DFT results

HSE gives C5H6N2O5 in P-1 a theoretical band gap Eg of 3.53 eV.

HSE predicts that NaLiAl2Te4 in I-4 has a theoretical band gap Eg of 3.22 eV.

HSE gives Bi6O8S in R-3 (pressure: 5 GPa) a theoretical band gap Eg of 2.61 eV.

When NiWO4 (P2/c) is measured, the band gap is 3.0 eV (monoclinic wolframite, powder, 300 K, optical absorption). G0W0 from r²SCAN+U gives NiWO4 in P2/c (on the r2SCAN+U structure) a theoretical band gap Eg of 4.15 eV.

HSE gives KTlSe3 in P2_1/c a theoretical band gap Eg of 1.51 eV.

r²SCAN gives Tb4Pd4Tl2H in Amm2 (nonmagnetic calculation) (remark: 4f levels left out) a theoretical band gap Eg of 0.00 eV.

DFT-LDA gives ScAgSe2 in P-42_1m a theoretical band gap Eg of 0.57 eV.

LC-ωPBE predicts that Mg2STe in R-3m has a theoretical band gap Eg of 5.68 eV.

HSE predicts that CdCoO2 in P4/nmm (remark: not the ground state) has a theoretical band gap Eg of 0.00 eV.

HSE gives AgBi2O3F in P21/m a theoretical band gap Eg of 2.50 eV.

HSE gives CeRu2Sb2 in I4/mmm a theoretical band gap Eg of 0.00 eV.

r²SCAN+rVV10 gives Mg4TeSe2S in P-4m2 a theoretical band gap Eg of 2.55 eV.

GGA-PBEsol predicts that Mo2Ta2S5Te3 in P3m1 has a theoretical band gap Eg of 0.00 eV.

r²SCAN predicts that Sr8PtAu in C2/m has a theoretical band gap Eg of 0.00 eV.

HSE03+SOC gives Ta2Mo3Ni in R-3m a theoretical band gap Eg of 0.00 eV.

r²SCAN predicts that Na15Ag(CN2)8 in Cm has a theoretical band gap Eg of 3.03 eV.

HSE gives La(CN2)Br in P21/m a theoretical band gap Eg of 4.54 eV.

HSE gives Ga4NP2Sb in P3m1 (under uniaxial strain of +2% in the [1-100] direction, other dimensions fixed) a theoretical band gap Eg of 0.00 eV.

HSE predicts that K7US6 in R3 has a theoretical band gap Eg of 2.60 eV.

HSE gives SrHI3O9 in P2_1/c a theoretical band gap Eg of 4.73 eV.

HSE predicts that RbKAu2C4 in P-4m2 has a theoretical band gap Eg of 2.98 eV.

r²SCAN gives the Ag2CuSnSe4 (100) surface in I-42m (14.2 Å thick film) a theoretical band gap Eg of 0.00 eV.

PBEsol+D3 gives CaAlGa3O7 in P1 (+2% [010] uniaxial strain) a theoretical band gap Eg of 2.98 eV.

HSE predicts that Cs2Ni3CoF12 in C2/m has a theoretical band gap Eg of 0.00 eV.

DSH predicts that ScInPbCl6 in P312 (lattice fixed to that of ScInPbBr6) has a theoretical band gap Eg of 5.81 eV.

Experiment gives unstrained GeO2 (rutile, P42/mnm) a band gap of 4.68 eV (10 K, optical absorption). GW (G0W0 from PBE) gives tetragonal GeO2 (-0.5% [100] uniaxial strain) a theoretical band gap Eg of 3.65 eV.

In the lab, AlF3 (R-3c) shows a band gap of 11.0 eV (approximate value). DD-r²SCANH gives cubic AlF3 a theoretical band gap Eg of 14.72 eV.

GGA-PBEsol predicts that perovskite Ti3AlC (under biaxial strain of +2.4% in the (001) plane, other dimensions fixed) has a theoretical band gap Eg of 0.00 eV.

r²SCAN gives CaSiF6 in R-3 a theoretical band gap Eg of 8.74 eV.

HSE predicts that Mg2VN3 in C2/c (on the lattice of Mg2TaN3) has a theoretical band gap Eg of 1.43 eV.

r²SCAN gives Ti2TaV3C4 in P-3m1 a theoretical band gap Eg of 0.00 eV.

HSE predicts that SrHOCl in P6_3mc (biaxially strained by +2.25% in the (11-20) plane) has a theoretical band gap Eg of 6.41 eV.